Simulation summary

Task: estimate the r2SCAN result for Au2In2Sn in Cmcm.
Answer: interband imaginary permittivity ε″ at 3 eV 7.8 and interband imaginary permittivity ε″ at 5 eV 4.0

Task: estimate the HSE06+D3(BJ) result for R-niobium(V) oxide in C2/m.
Answer: average volume per atom 14 Å³/atom
Experiment gives it a volume of 14.64 Å³/atom (diffraction).

Task: estimate the SevenNet-0 (machine-learned potential) result for ZrPtAl in P63/mmc.
Answer: elastic stiffness coefficient c44 34.23 GPa, Poisson's ratio (Hill) 0.397, longitudinal acoustic velocity (polycrystalline average) 4.458 km s⁻¹, transverse sound velocity vt of the polycrystalline aggregate 1.842 km s⁻¹ and θD from elastic constants 238.8 K

Task: estimate the PBEsol result for BaMgZrSe4 in P4/nbm.
Answer: lowest Γ-point phonon frequency excluding acoustic modes (imaginary reported as negative) 32.45 cm⁻¹, ⟨ε∞⟩ 5.485, long-wavelength refractive index n∞ averaged over polarisation directions 2.342 and refractive index difference ne − no -0.086